At the PBEsol level, chalcopyrite cadmium tin arsenide (-1.5% isotropic strain within the (100) plane) (remark: without LO-TO splitting) shows a highest Γ-point phonon frequency of 226 cm-1.
According to HSE06, cubic lithium hexafluoroarsenate (space group Fm-3m) (remark: without LO-TO splitting) has a highest Γ-point phonon frequency of 713 cm-1. In experiments on LiAsF6 (R-3), the highest zone-centre phonon is 712 cm⁻¹ (powder, infrared absorption).
At the SevenNet-0 (machine-learned potential) level, orthorhombic Na2CuBi (space group Cmcm) (remark: without LO-TO splitting) shows a highest Γ-point phonon frequency of 221 cm-1.
At the r2SCAN+U level, monoclinic Ba3MnSb2O9 (space group C2/c) (remark: without LO-TO splitting) shows a highest Γ-point phonon frequency of 730 cm-1.